DFT results

Within PET-OMAD-S (machine-learned potential), tetragonal Hf₂Si (hafnium silicide) (I4/mcm) is found to have a lowest zone-centre optic mode frequency (negative when imaginary) of 98.45 cm⁻¹, a directionally averaged linear coefficient of thermal expansion (CTE) at 300 K of 9.880 10⁻⁶/K, a linear thermal expansion coefficient perpendicular to the c axis at 300 K of 6.124 10⁻⁶/K, a linear thermal expansivity along c at 300 K of 17.39 10⁻⁶/K, an average Grüneisen parameter at 300 K of 1.756 and a heat capacity at constant pressure (300 K) of 70.59 J/(mol K).

Within PET-OMAD-S (machine-learned potential), delafossite CuAlO₂ (R3̄m) (at 8 GPa) is found to have a lowest zone-centre optic mode frequency (negative when imaginary) of 136.4 cm⁻¹, a directionally averaged linear coefficient of thermal expansion (CTE) at 300 K of 5.345 10⁻⁶/K, a linear thermal expansion coefficient perpendicular to the c axis at 300 K of 8.773 10⁻⁶/K, a linear thermal expansivity along c at 300 K of -1.512 10⁻⁶/K, an average Grüneisen parameter at 300 K of 1.072 and a heat capacity at constant pressure (300 K) of 69.44 J/(mol K). When CuAlO2 (delafossite, R-3m) at ambient pressure is measured, the linear thermal expansion coefficient is 4.1 10⁻⁶/K (along c).

TaMo2 (I4/mmm) was studied in PET-OMAD-S (machine-learned potential), where its lowest zone-centre optic mode frequency (negative when imaginary) equals 160.7 cm⁻¹, its directionally averaged linear coefficient of thermal expansion (CTE) at 300 K equals 5.276 10⁻⁶/K, its linear thermal expansion coefficient perpendicular to the c axis at 300 K equals 5.004 10⁻⁶/K, its linear thermal expansivity along c at 300 K equals 5.820 10⁻⁶/K, its average Grüneisen parameter at 300 K equals 1.531 and its heat capacity at constant pressure (300 K) equals 70.68 J/(mol K).

wurtzite MgS (P6₃mc) was studied in PET-OMAD-S (machine-learned potential), where its lowest zone-centre optic mode frequency (negative when imaginary) equals 79.17 cm⁻¹, its directionally averaged linear coefficient of thermal expansion (CTE) at 300 K equals 7.682 10⁻⁶/K, its average Grüneisen parameter at 300 K equals 0.778, its heat capacity at constant pressure (300 K) equals 44.32 J/(mol K) and its S(298.15 K) equals 53.62 J/(mol K). In experiments on MgS (Fm-3m), the heat capacity is 45.6 J/(mol K) (298 K). In experiments on MgS (cubic, Fm-3m), the linear thermal expansion coefficient is 14.6 10⁻⁶/K and the standard entropy is 50.3 J/(mol K) (298 K).

Within PBEsol, zircon LuVO₄ is found to have a lowest zone-centre optic mode frequency (negative when imaginary) of 89.92 cm⁻¹, a directionally averaged linear coefficient of thermal expansion (CTE) at 300 K of 3.861 10⁻⁶/K, an average Grüneisen parameter at 300 K of 0.694, a heat capacity at constant pressure (300 K) of 112.20 J/(mol K) and a S(298.15 K) of 122.40 J/(mol K). When it is measured, the linear thermal expansion coefficient is 6.34 10⁻⁶/K (zircon, 298 to 1273 K, average over axes, high-temperature XRD).

LT-TiPtGe was studied in PET-OMAD-S (machine-learned potential), where its lowest zone-centre optic mode frequency (negative when imaginary) equals 199.0 cm⁻¹, its directionally averaged linear coefficient of thermal expansion (CTE) at 300 K equals 7.400 10⁻⁶/K, its average Grüneisen parameter at 300 K equals 1.566, its heat capacity at constant pressure (300 K) equals 70.14 J/(mol K) and its S(298.15 K) equals 93.03 J/(mol K).

cubic intermetallic Au₂Na (Fd3̄m) was studied in PET-OMAD-S (machine-learned potential), where its lowest zone-centre optic mode frequency (negative when imaginary) equals 52.05 cm⁻¹, its directionally averaged linear coefficient of thermal expansion (CTE) at 300 K equals 13.00 10⁻⁶/K, its average Grüneisen parameter at 300 K equals 1.581, its heat capacity at constant pressure (300 K) equals 74.31 J/(mol K) and its S(298.15 K) equals 133.53 J/(mol K).

Within PBEsol, L21 HfPd₂Al is found to have a lowest zone-centre optic mode frequency (negative when imaginary) of 81.42 cm⁻¹, a directionally averaged linear coefficient of thermal expansion (CTE) at 300 K of 11.78 10⁻⁶/K, an average Grüneisen parameter at 300 K of 2.442, a heat capacity at constant pressure (300 K) of 99.56 J/(mol K) and a S(298.15 K) of 164.80 J/(mol K). Experiment gives it a linear thermal expansion coefficient of 14 10⁻⁶/K (cubic Heusler, 293 to 723 K, high-temperature powder x-ray diffraction).

C15 ZrV₂ (Fd3̄m) was studied in PBEsol, where its lowest zone-centre optic mode frequency (negative when imaginary) equals 129.8 cm⁻¹, its directionally averaged linear coefficient of thermal expansion (CTE) at 300 K equals 12.37 10⁻⁶/K, its average Grüneisen parameter at 300 K equals 2.161, its heat capacity at constant pressure (300 K) equals 76.62 J/(mol K) and its S(298.15 K) equals 107.10 J/(mol K).

Within PBEsol, AlBP2 (P3m1) is found to have a lowest zone-centre optic mode frequency (negative when imaginary) of 120.0 cm⁻¹, a directionally averaged linear coefficient of thermal expansion (CTE) at 300 K of 3.203 10⁻⁶/K, a linear thermal expansion coefficient perpendicular to the c axis at 300 K of 4.256 10⁻⁶/K, a linear thermal expansivity along c at 300 K of 1.096 10⁻⁶/K, an average Grüneisen parameter at 300 K of 0.521 and a heat capacity at constant pressure (300 K) of 74.68 J/(mol K).

Within PET-OMAD-S (machine-learned potential), epsilon-ZrH₂ (I4/mmm) (at 10 GPa) is found to have a lowest zone-centre optic mode frequency (negative when imaginary) of 1141 cm⁻¹, a directionally averaged linear coefficient of thermal expansion (CTE) at 300 K of 4.676 10⁻⁶/K, an average Grüneisen parameter at 300 K of 1.237, a heat capacity at constant pressure (300 K) of 28.326 J/(mol K) and a S(298.15 K) of 32.25 J/(mol K). Measurements on ZrH2 (I4/mmm) at ambient pressure find a linear thermal expansion coefficient of 9.3 10⁻⁶/K (polycrystal, 297 to 573 K, X-ray diffraction), a heat capacity of 31 J/(mol K) (single crystal, 298 K) and a standard entropy of 35 J/(mol K) (single crystal, 298 K).

Within PBEsol, monoclinic CdZn₃O₄ (cadmium zinc oxide) (Cm) is found to have a lowest zone-centre optic mode frequency (negative when imaginary) of 61.13 cm⁻¹, a directionally averaged linear coefficient of thermal expansion (CTE) at 300 K of 2.733 10⁻⁶/K, an average Grüneisen parameter at 300 K of 0.402, a heat capacity at constant pressure (300 K) of 164.24 J/(mol K) and a S(298.15 K) of 197.68 J/(mol K).